Computed values

Sn3CoMn2 (Cmmm, orthorhombic) was studied in DFT-r2SCAN, where its calculated VBM–CBM gap equals 0.00 eV. Ga2ZnAsP2H3Se (Cmc21, orthorhombic) was studied in DD-r2SCANH with spin-orbit coupling, where its calculated VBM–CBM gap equals 2.72 eV. w-AlN (at 20 GPa) was studied in PBE0, where its calculated VBM–CBM gap equals 7.06 eV. Experimentally, AlN (wurtzite, P63mc) at ambient pressure has a band gap of 6.28 eV (300 K). Within DFT-r2SCAN, LiGa2Al3 (P4/mmm) is found to have a calculated VBM–CBM gap of 0.00 eV. CdZn5S3Se3 (P3m1) (+1.5% shear strain between [1-100] and [11-20]) was studied in HSE06@PBE, where its calculated VBM–CBM gap equals 2.06 eV. zinc blende AlP (F-43m, cubic) (+1.6% equibiaxial strain in (110), other strain components zero) was studied in DFT (LDA), where its calculated VBM–CBM gap equals 1.43 eV. As measured, unstrained AlP (F-43m) has a band gap of 2.45 eV (300 K, indirect absorption edge). Within DFT-HSE06, ScKS2 (R-3m, rhombohedral) is found to have a calculated VBM–CBM gap of 2.82 eV. Ag4SrSb2 (R-3m, rhombohedral) was studied in r2SCAN+rVV10, where its calculated VBM–CBM gap equals 0.00 eV. Within DD-r2SCANH with spin-orbit coupling, dugganite-type V2Zn3Pb3TeO14 is found to have a calculated VBM–CBM gap of 4.85 eV. Experimentally, V2Zn3Pb3TeO14 (P321) has a band gap of 3.68 eV (trigonal). Li4SO (P4/mmm) was studied in DFT (LDA), where its calculated VBM–CBM gap equals 2.56 eV. Within DFT-HSE06, CeCs2Br6 (P-3m1, trigonal) is found to have a calculated VBM–CBM gap of 2.51 eV. Within DFT-HSE06, CuYS2 (P212121, orthorhombic) is found to have a calculated VBM–CBM gap of 2.10 eV. Bi2ErO4Cl (P4/mmm, tetragonal) was studied in DFT-HSE06 (remark: 4f levels left out), where its calculated VBM–CBM gap equals 2.41 eV. fluorite-type SrCl2 (Fm-3m, cubic) (+3% equibiaxial strain in (001)) was studied in GW (G0W0 from LDA), where its calculated VBM–CBM gap equals 7.36 eV. As measured, unstrained SrCl2 (Fm-3m) has a band gap of 7.5 eV. Within HSE06@PBE, Ga2InN3 (Cmc21, orthorhombic) is found to have a calculated VBM–CBM gap of 2.15 eV. Within DFT-r2SCAN, TlHgK (Pnma, orthorhombic) is found to have a calculated VBM–CBM gap of 0.00 eV. Within DFT-HSE06, Na4Ag2Se3 (Imm2) is found to have a calculated VBM–CBM gap of 2.47 eV. Mg3OC2N4 (P-3m1, trigonal) was studied in DFT-HSE06, where its calculated VBM–CBM gap equals 4.99 eV. Within DFT-HSE06, 6R-PbI2 is found to have a calculated VBM–CBM gap of 2.91 eV. Measurements on PbI2 (hexagonal, P-3m1) find a band gap of 2.3 eV (300 K, direct). NbLiS2 (R3m, rhombohedral) was studied in DFT-HSE06, where its calculated VBM–CBM gap equals 1.19 eV. Os7RuTcC (P3m1, trigonal) was studied in DFT-r2SCAN, where its calculated VBM–CBM gap equals 0.00 eV. Within DFT-HSE06, CuLiO2 (C2/m, monoclinic) is found to have a calculated VBM–CBM gap of 2.42 eV. Ag2BiO3 (Pnn2) was studied in DD-r2SCANH with spin-orbit coupling, where its calculated VBM–CBM gap equals 1.57 eV. As measured, it has an optical gap of 1.25 eV (roughly, at an unstated temperature, by spectroscopic ellipsometry, on a polycrystal). Li2C2O4 (Pnnm, orthorhombic) was studied in DFT-HSE06, where its calculated VBM–CBM gap equals 5.76 eV.